Task: estimate the r2SCAN+rVV10 result for monoclinic Ag2HgGeTe2Se2 in C2.
Answer: electron effective mass 0.11 m_e

Q: What does r2SCAN+rVV10 give for a film of SrPd5 (11-21) on 4H SiC (10-10) (remark: this method failed a lab check: work of separation)?
A: The work of separation is 3.01 J/m².

Task: estimate the r²SCAN result for tetragonal IrPt4 in I4/m.
Answer: interband ε2 (0.5 eV) 379, interband ε2 (0.75 eV) 128, interband ε2 (1 eV) 68, interband ε2 (1.25 eV) 47, interband ε2 (1.5 eV) 36 and interband ε2 (2 eV) 24

Task: estimate the HSE06 result for CuTaN2 in Pna21.
Answer: volume 13 Å³/atom
In the lab, CuTaN2 (R-3m) shows a volume of 12.38 Å³/atom (293 K, diffraction).